DFT results

With r2SCAN, we obtain for Rb2Na4Zn2O5 (C2/m) a calculated direct gap Eg^dir of 1.81 eV.
With HSE06, we obtain for Ag₂As₂Th (R3̄m) a calculated direct gap Eg^dir of 1.27 eV, a density ρ of 8.85 g/cm3 and a decomposition energy ΔEd (compound minus competing phases) of 92 meV per atom.
With HSE06, we obtain for yttrium oxide iodide (P4/nmm) a calculated direct gap Eg^dir of 4.70 eV.
With HSE06, we obtain for Br₃CsY (P6₃/mmc) a calculated direct gap Eg^dir of 0.35 eV.
With r2SCAN, we obtain for Be₅K₂P₄ (Cm) a calculated direct gap Eg^dir of 1.47 eV.
Calculations on As₂BaPd₃Te₂ (R3̄m) with HSE06 yield a calculated direct gap Eg^dir of 0.32 eV.
With HSE06, we obtain for Bi2SiO5 (Cmc21) a calculated direct gap Eg^dir of 4.04 eV.
Calculations on Ca4SbCl5 (C2/m) with HSE06 yield a calculated direct gap Eg^dir of 1.89 eV.
Calculations on BiMg₂RbTe (I4mm) with HSE06 yield a calculated direct gap Eg^dir of 2.03 eV.
Calculations on Ba5Te4I6 (P4/n) with HSE06 yield a calculated direct gap Eg^dir of 1.06 eV.
With HSE06, we obtain for BiI₅La₂ (C2/m) a calculated direct gap Eg^dir of 1.20 eV.
Calculations on CK₄O₃Te₂ (P3̄m1) with HSE06 yield a calculated direct gap Eg^dir of 1.96 eV.
As measured, InPS4 (I-4) has a band gap of 3.44 eV. Calculations on InPS₄ (I4̄) with HSE06 yield a calculated direct gap Eg^dir of 3.62 eV.
Calculations on Be₂F₇Li₃ (R3̄) with r2SCAN yield a calculated direct gap Eg^dir of 8.64 eV.
With r2SCAN, we obtain for AuLu₂NaO₄ (P3̄m1) a calculated direct gap Eg^dir of 3.13 eV.
With HSE06, we obtain for LiCaN (P42/mmc) a calculated direct gap Eg^dir of 2.46 eV.
Calculations on Cl₅Cs₂HV₂ (Amm2) with r2SCAN+U+rVV10 yield a calculated direct gap Eg^dir of 3.33 eV.
Calculations on LiO₂Tl (Pmc2₁) with r2SCAN yield a calculated direct gap Eg^dir of 0.86 eV.
With HSE06, we obtain for BiFS (P4/nmm) a calculated direct gap Eg^dir of 2.25 eV.
Calculations on Cs3BiBr6 (P42/m) with HSE06 yield a calculated direct gap Eg^dir of 4.35 eV and a calculated band gap with SOC of 3.22 eV.
With HSE06+D3, we obtain for AgBaTe₃Y (Cmcm) a calculated direct gap Eg^dir of 1.59 eV, a density ρ of 6.56 g/cm3 and a decomposition energy ΔEd (compound minus competing phases) of -44 meV per atom.
Calculations on F₃HgPb (Cmce) with HSE06 yield a calculated direct gap Eg^dir of 3.71 eV.
Calculations on ClGdH₂O₂ (P2₁/m) with PBE yield a calculated direct gap Eg^dir of 2.97 eV.
With r2SCAN+rVV10, we obtain for CaCl₄Hg (I4₁/a) a calculated direct gap Eg^dir of 3.11 eV.